DFT results

Crystal	Symmetry	Case	Method	Remark	Formation enthalpy [eV/atom]	measured
chalcopyrite copper indium telluride	-	-	optPBE-vdW	-	-0.3	formation enthalpy = -107.1 kJ/mol, or -0.2775 eV/atom
C₄MoNb₃Ti₂	P3m1, #156	-	WC	doubtful: it includes the strain energy of another functional's geometry	-0.4	-
Au₃Ca₂MgZn₄	P-4m2, #115	-	r²SCAN	-	-0.5	-
Y4Hf3O12	P-1	-	r²SCAN	-	-3.9	-
Sr₁.₃₃₃Ba₀.₆₆₇Ti₆O₁₃	C2/m, #12	statistically disordered mixed crystal	r²SCAN+U	-	-3.3	-
Ag₂Au₂Sr	I4/mmm, #139	-	r²SCAN	-	-0.4	-
CaGaSr₂	I-4, #82	-	r²SCAN	-	-0.2	-
Cu₄SbSn	P4mm, #99	-	OFR2	-	0.0	-
YAu2Si	Cmcm	-	r²SCAN	-	-0.7	-
CuGeNiRh	F-43m, #216	-	r²SCAN	-	-0.2	-
BaCuFTe	P4/nmm, #129	-	r²SCAN+rVV10	-	-2.2	-
LaSmTa2O8	C2	-	r²SCAN	-	-3.5	-
Heusler GaNi₂Ti	-	-	rVV10	-	-0.5	formation enthalpy = -170 kJ/mol (by high-temperature direct reaction calorimetry)
Pt₂RhSc₈	C2/m, #12	-	r²SCAN	-	-0.8	-
InNiY	P-62m, #189	-	PET-OMat-S (machine-learned potential)	-	-0.5	-
AcK₃Nd₂Te₆	C2/m, #12	-	r²SCAN+rVV10	-	-1.7	-
Ag2HgCl2F2	C2/m	-	r²SCAN	-	-1.0	-
C₄CoSc₃	Immm, #71	-	r²SCAN	-	-0.5	-
Ag₂GeS₃	Cmc2₁, #36	-	r²SCAN	-	-0.3	formation enthalpy = -198 kJ/mol (298 K, EMF)
SrSeO4	P21/c	-	revPBE+D3	-	-1.7	formation enthalpy = -1142.6 kJ/mol (298 K)
F₃LiSn	R3m, #160	-	r²SCAN	-	-2.7	-
D019 lanthanum trialuminide	-	structure from r2SCAN relaxation	RPA	-	-0.5	formation enthalpy = -176 kJ/mol (powder, direct calorimetry)
Ga₂Rh₂Sr	Fddd, #70	-	PBEsol	-	-0.7	-
KLaP2Se6	P21/c	-	r²SCAN+rVV10	-	-1.0	-
(O2)Zn2F5	Cmmm	-	r²SCAN	-	-1.7	-
Heusler MnPd₂Sn	-	-	MS2	-	-0.5	-
Sr2CaS3	Immm	-	r²SCAN+rVV10	-	-2.5	-
MoRh₂	I4/mmm, #139	-	RPA@r²SCAN	-	-0.1	-
Cl₄H₂KTl	I422, #97	-	HSE06	-	-1.1	-
CuSeO3	P21/c	-	r²SCAN+rVV10	-	-0.8	CuSeO3 (orthorhombic, Pbca): formation enthalpy = -431.5 kJ/mol (298 K)
CeF₈Li₂Np	I-4, #82	-	r²SCAN+U	-	-3.9	-
N₂O₆Tl	P1, #1	-	r²SCAN	-	-0.4	-